Simulation summary

[r2SCAN+U and PBEsol+U] VSb2O5 [Pnma]: high-frequency dielectric constant ε∞ = 4.95, ionic dielectric constant ε_ion = 6.18, refraction index = 2.23, optical anisotropy Δn = 0.138, sub-bandgap reflectance = 0.144, electronic polarizability = 16.4 Å³ per formula unit
[revPBE+D3] tantalum(V) nitride [No. 63]: calculated energy band gap = 1.3 eV
[BEEF-vdW] Cu2HgSnTe4 [No. 40]: formation enthalpy = -0.1 eV per atom
[r²SCAN] Y4PdPt5 [C2/m]: single-crystal elastic constant C46 = -2.0 GPa
[SG4] TlAgSe [P4/nmm]: average volume per atom = 24 A^3/atom [experimental value: TlAgSe (Pnma): volume = 25.11 Å³/atom (diffraction)]
[r2SCAN with HSE06 band edges] Li2CaGeO4 [I-42m], Al on Ge's site: (−/0) defect level above the top of the valence band = 1.81 eV, (−/0) defect level below the bottom of the conduction band = 4.36 eV
[PBEsol] Zr2Ta3C4O [No. 166]: electron-phonon-coupling-weighted log-average phonon energy = 24.8 meV, London penetration depth λL in the clean limit = 43 nm, clean-limit coherence length = 41 nm, relative width of the superconducting gap distribution on the Fermi surface = 36 %, λ × mean-squared phonon energy = 1246 meV²
[r²SCAN] Ca4MgSn3 [No. 140]: principal component of the electric field gradient at the calcium site = 0.86 ×10²¹ V/m², EFG asymmetry parameter η at the Ca site = 0.85, Ca quadrupolar coupling constant CQ (absolute value) = 0.853 MHz, position of the highest-frequency peak in the calcium NQR spectrum = 0.169 MHz, principal component of the electric field gradient at the magnesium site = -0.27 ×10²¹ V/m², EFG asymmetry parameter η at the Mg site = 0.00
[r²SCAN] CsBrO3 [R3m]: Pugh ratio (K/G) = 1.71, speed of sound (longitudinal) = 2.86 km/s, transverse elastic wave velocity vt = 1.64 km/s, Debye velocity = 1.82 km/s, Debye characteristic temperature = 199 K, κL,min = 0.46 W/(m K)
[r²SCAN] ScCo3Ru3P4 [No. 187]: Sc 3d partial density of states at the Fermi level per eV per Sc atom = 0.37, Co 3d partial density of states at the Fermi level per eV per Co atom = 0.65, Ru 4d partial density of states at the Fermi level per eV per Ru atom = 0.67, P 3p partial density of states at the Fermi level per eV per P atom = 0.14
[HSE06] ZnInAlTeSe3 [P1]: calculated energy band gap = 2.1 eV
[TASK] NaAlSnTeSe3 [P1], at 2 GPa: calculated smallest direct gap = 2.687 eV
[r²SCAN] BaRhSnGe [No. 129]: resistivity–mean free path product along the worst axis = 76.2 ×10⁻¹⁶ Ω m²
[r2SCAN+U] BaMo(PO4)2 [No. 2]: pressure dependence ∂νi/∂P of the highest-frequency vibration = 3.8 cm-1/GPa, mode Grüneisen parameter of the highest-frequency phonon = 0.18, minimum phonon Gruneisen parameter with a low-frequency cutoff of 50 cm-1 = -0.4, bulk modulus of elasticity = 56 GPa
[r2SCAN with HSE06 band edges] Ra2B5O9I [No. 34], I(O), 4c site (0.06, 0.28, 0.42), most favorable growth conditions for this defect: formation energy (EF = Eg/2) = 2.68 eV
[HSE06] HfRhCuAl [No. 216]: formation enthalpy = -0.7 eV per atom
[PBEsol] Rb3Bi, (110)-oriented slab, thickness ≈ 10 Å (remark: doubtful): vacuum work function = 2.6 eV
[r2SCAN+rVV10] Ba5Sb9 [No. 43]: electron occupation of the 5p subshell per barium atom = 6.0, mean energy of the filled barium 5p states measured from the Fermi level = -13.97 eV, electron occupation of the 5s subshell per antimony atom = 1.8, mean energy of the filled antimony 5s states measured from the Fermi level = -9.11 eV, electron occupation of the 5p subshell per antimony atom = 3.9, mean energy of the filled antimony 5p states measured from the Fermi level = -2.38 eV
[LDA] Zr3S2Se4 [No. 156]: average volume per atom = 23 A^3/atom
[r²SCAN] CrNi14Cu [No. 123]: resistivity–mean free path product along the worst axis = 10.0 ×10⁻¹⁶ Ω m², transport spin polarization = 21 %
[r2SCAN + SOC] AgSb(PO4)2 [No. 147], CB electrons: thermoelectric power at room temperature and a carrier density of 1e+18 cm⁻³ = -415 uV/K, thermoelectric power at room temperature and a carrier density of 1e+19 cm⁻³ = -223 uV/K, thermoelectric power at room temperature and a carrier density of 1e+20 cm⁻³ = -75 uV/K
[r²SCAN] Mg5AgIn6 [No. 71]: Im ε_inter at ħω = 0.5 eV = 63, Im ε_inter at ħω = 0.75 eV = 20, Im ε_inter at ħω = 1 eV = 17, Im ε_inter at ħω = 1.25 eV = 33, Im ε_inter at ħω = 1.5 eV = 29, Im ε_inter at ħω = 2 eV = 25
[r²SCAN] Ni4GeSi3 [No. 11]: bulk elastic modulus = 172 GPa
[PET-MAD-S 1.6 (machine-learned potential)] Ag8Ge [No. 139]: average volume per atom = 17 A^3/atom
[r2SCAN+rVV10] Ba8IrO2 [C2/m]: total spin moment M_spin with spin–orbit coupling (SOC) = 0.61 μB per formula unit
[PBEsol] Mg2Ru3In [No. 65]: DOS within ~0.2 eV of EF = 1.367 states/eV per atom
[r²SCAN] SrLa2Ag6 [No. 191]: Im ε_inter at ħω = 3 eV = 5.7, Im ε_inter at ħω = 5 eV = 5.4
[r²SCAN] MgRh2Sn [No. 123]: mean Bader charge on magnesium atoms = 1.62 e, mean Bader charge on rhodium atoms = -1.06 e, mean Bader charge on tin atoms = 0.51 e
[r2SCAN with HSE06 band edges] yttrium oxyfluoride [No. 62], Mg(Y) (remark: further charges may be stable): (−/0) defect level above the top of the valence band = 1.43 eV, (−/0) defect level below the bottom of the conduction band = 5.23 eV
[r²SCAN] La4MgAg [P4/mmm]: shear modulus = 19.0 GPa, E-modulus = 47.6 GPa, Poisson's ratio ν = 0.25, crystallographic density Dx = 5.86 g/cc, incompressibility K = 32.1 GPa, universal anisotropy index A^U = 1.4
[r2SCAN+rVV10] Si3Ge(112) [diamond structure (110)]/Ge(110) interface (remark: not checked against measurements): valence band step from Ge to Si3Ge = -0.57 eV, conduction band step from Ge to Si3Ge = -0.48 eV
[r²SCAN] ZrIn2 [No. 65]: average volume per atom = 22 A^3/atom